DFT results

Within r2SCAN, Sr(NH2)2 (P21/c) (remark: without LO-TO splitting) is found to have a top optical phonon of 3463 cm-1. Experimentally, Sr(NH2)2 (I41/amd) has a highest zone-centre phonon of 3269 cm⁻¹ (IR spectroscopy).
Within r2SCAN, NbMnSi (P-62m) is found to have a log moment slope with log volume of 1.76 and a hydrostatic bulk modulus of 157 GPa.
Within MACE-MPA-0 (machine-learned potential), PtZnPb2O6 (R3) (R3 order with 40% unlike pairs) is found to have an energy of formation of -1.05 eV/atom.
LaPtGaAl2 (I4mm) was studied in r2SCAN, where its resistivity times mean free path along worst axis equals 21.5 ×10⁻¹⁶ Ω m².
Electrons in the conduction band of In2P2O7 (P21/c) was studied in r²SCAN with spin–orbit coupling, where its highest power factor over relaxation time (300 K) equals 6.9 ×10¹⁰ W/(m K² s), its highest power factor over relaxation time (600 K) equals 15 ×10¹⁰ W/(m K² s) and its highest power factor over relaxation time (900 K) equals 18 ×10¹⁰ W/(m K² s).
Within r²SCAN+rVV10, amorphous Si50Ge20Se30 (remark: a learned potential made the glass) is found to have a mean Born charge (Ge) of 0.59 e, a mean Born charge (Se) of -1.60 e and a mean Born charge (Si) of 0.71 e.
Within r2SCAN, ScRu4Sn3 (I4/mmm) is found to have a resistivity times mean free path along worst axis of 28.2 ×10⁻¹⁶ Ω m².
Within HSEsol, Ca2VN3 (C2/c) is found to have a lowest optical phonon at the zone centre (negative if imaginary) of -273.7 cm⁻¹.
Within r2SCAN, Fe3Pd4Ni (I4/mmm) is found to have a density of states within about 0.4 eV of the Fermi level of 0.654 states/eV per atom, a spin polarisation near the Fermi level of -60.89 %, a largest spin moment on one atom of 3.470 μB and an orbital moment of the most magnetic element of 0.055 μB.
Ir2PtNi (I-4m2) ((001) biaxial strain, ε = +1.5%) was studied in PET-OMat-S (machine-learned potential), where its energy relative to the unstrained cell equals 7.512 meV/atom and its mean in-plane stress, positive in tension equals 5.660 GPa.
Within PET-MAD-S 1.6 (machine-learned potential), Cs2PoI6 (Fm-3m) ((110) biaxial strain, ε = +3%) is found to have a volume of 49.5 Å³/atom. Experimentally, unstrained Cs2PoI6 (Fm-3m) has a volume of 45.52 Å³/atom (diffraction).
Within HSE06, PbZn3Se2STe (Cm) is found to have an energy of formation of -0.64 eV/atom.
CaZn(AsO4)F (C2/c) was studied in r2SCAN, where its mean Bader basin volume (Ca) equals 12.1 Å³, its mean Bader basin volume (Zn) equals 8.5 Å³, its mean Bader basin volume (As) equals 7.6 Å³, its mean Bader basin volume (O) equals 14.6 Å³ and its mean Bader basin volume (F) equals 12.0 Å³.
La incorporated on the Ba sublattice in Ba3Sc4O9 (R-3m) (Wyckoff 6c, x = 0, y = 0, z = 0.42) was studied in r²SCAN with HSE06 band edges, where its zero phonon line (hole capture at charge 0) equals 4.02 eV, its relaxation energy (hole capture at charge 0) equals 0.63 eV, its mean phonon energy (hole capture at charge 0) equals 59 meV, its lower bound on the Huang Rhys factor (hole capture at charge 0) equals 10.6, its classical barrier to nonradiative capture (hole capture at charge 0) equals 4.61 eV and its emission peak if radiative (hole capture at charge 0) equals 3.40 eV.
Within HSE06, InGaAl2N4 (R-3m) is found to have a theoretical band gap of 3.39 eV.
Within r2SCAN, TiTa5C4 (C2/m) is found to have a colour CIELAB (L*) of 76, a colour CIELAB (a*) of 0.00, a colour CIELAB (b*) of 2 and a colour CIELAB (C*) of 2.
B19 TiPt (Pmma) was studied in BEEF-vdW, where its energy of formation equals -0.88 eV/atom.
VW (R-3m) was studied in PBEsol, where its energy of formation equals 0.31 eV/atom.
Al2GeSe (I-42d) was studied in r2SCAN, where its volume equals 23.6 Å³/atom.
HfTa3C4 (C2/m) was studied in rev-vdW-DF2, where its density of states within about 0.2 eV of the Fermi level equals 0.289 states/eV per atom.
Within r2SCAN, MgAl2SiN4(102) (I-42m) (2 N termination above MgAl2Si) is found to have an outer atoms move out from slab middle (N) of 0.00 Å.
IrZn2 (I4/mmm) was studied in r2SCAN, where its interband ε2 (3 eV) equals 12 and its interband ε2 (5 eV) equals 13.
CoZnAl2 (Cmcm) was studied in PBEsol, where its lowest optical phonon at the zone centre (negative if imaginary) equals 88.93 cm⁻¹.
SrMgSn (P63/mmc) was studied in r2SCAN, where its theoretical band gap equals 0.00 eV.